First-principles data

HSE06@PBE gives fluorite CdF2 (under biaxial strain of +1.6% in the (001) plane) a calculated Eg^dir of 5.534 eV. In experiments on unstrained CdF2 (Fm-3m), the smallest direct gap is 8.7 eV.
isotropic Eliashberg theory in r2SCAN gives TiVMoB2 in Pmc21 a Tc (iso. Eliashberg, r2SCAN) of 0.0 K.
AM05 predicts that AlB3N4 in C2/m, #12 (remark: doubtful) has an orientationally averaged effective hole mass (harmonic average) of 1.583 mₑ.
PBE0 predicts that tetragonal SrTiO3 in I4/mcm, #140 has a calculated largest Eg near the Fermi energy of 4.215 eV and a calculated energy separation between the highest filled and lowest empty states of 4.215 eV. In experiments on it, the band gap is 3.2 eV (single crystal, 4.2 K, spectroscopic ellipsometry).
r2SCAN+U fit to orders predicts that Fe3VO6 in Pna21 (transition: Curie) has a θCW (fit to energies of magnetic configurations) of -1088 K.
r2SCAN+rVV10 predicts that Ge2As4Te3 in P-3m1, #164 has a calculated density of 5.83 g/cc, a formation energy ΔEcp relative to the most competing phases of 54 meV atom⁻¹, an E_coh per atom of 3.08 eV/atom and a Fermi-level density of states of 0.02 per eV per atom.
optB88-vdW predicts that Ge4Te3I2 in Cm, #8 has a net magnetic moment μ of 0.00 μB per atom.
SevenNet-l3i5 (machine-learned potential) gives K2CaF4 in I4/mmm, #139 a shear modulus (VRH average) of 20.47 GPa, an E_Hill of 51.72 GPa, an elastic constant C11 of 79.62 GPa, an elastic constant C12 of 10.63 GPa, an elastic constant C13 of 19.03 GPa and an elastic constant C33 of 71.20 GPa.
DFT-PBEsol predicts that Zn4Te3O in P-43m, #215 (remark: doubtful) has an electronic density of states near the Fermi level (within about 0.4 eV) of 0.153 states/eV per atom.
r2SCAN+rVV10 predicts that As2TeS2 in Cm, #8 has a calculated density of 4.00 g/cc, a formation energy ΔEcp relative to the most competing phases of 79 meV atom⁻¹ and an E_coh per atom of 3.01 eV/atom.
r2SCAN+rVV10 gives YRh3Si2 in Cccm, #66 a net magnetic moment μ of 0.00 μB per atom.
r2SCAN+rVV10 gives PdSe2Br6 in P-1, #2 a Br EFG Vzz of 79.71 10²¹ V/m², a Br quadrupolar asymmetry parameter ηQ of 0.09, a pure quadrupole resonance frequency of Br-79 of 297.91 MHz and a ⁷⁹Br quadrupolar coupling constant CQ of 594.96 MHz.
DFT-r2SCAN predicts that Mg3FeH6 in P63/mmc, #194 has a calculated density of 2.41 g/cc, a formation energy ΔEcp relative to the most competing phases of 99 meV atom⁻¹ and an E_coh per atom of 2.57 eV/atom.
r2SCAN+D4 predicts that alpha-ZrNBr has a calculated density of 4.69 g/cc and a formation energy ΔEcp relative to the most competing phases of 33 meV atom⁻¹.
DFT-r2SCAN predicts that HfZr2Si3O12 in Fddd, #70 has a calculated density of 5.40 g/cc, a formation energy ΔEcp relative to the most competing phases of 0 meV atom⁻¹ and an E_coh per atom of 7.09 eV/atom.
r2SCAN+U predicts that VO2(M) has a calculated density of 4.66 g/cc and a formation energy ΔEcp relative to the most competing phases of -19 meV atom⁻¹. Measurements on it find a density of 4.65 g/cm³.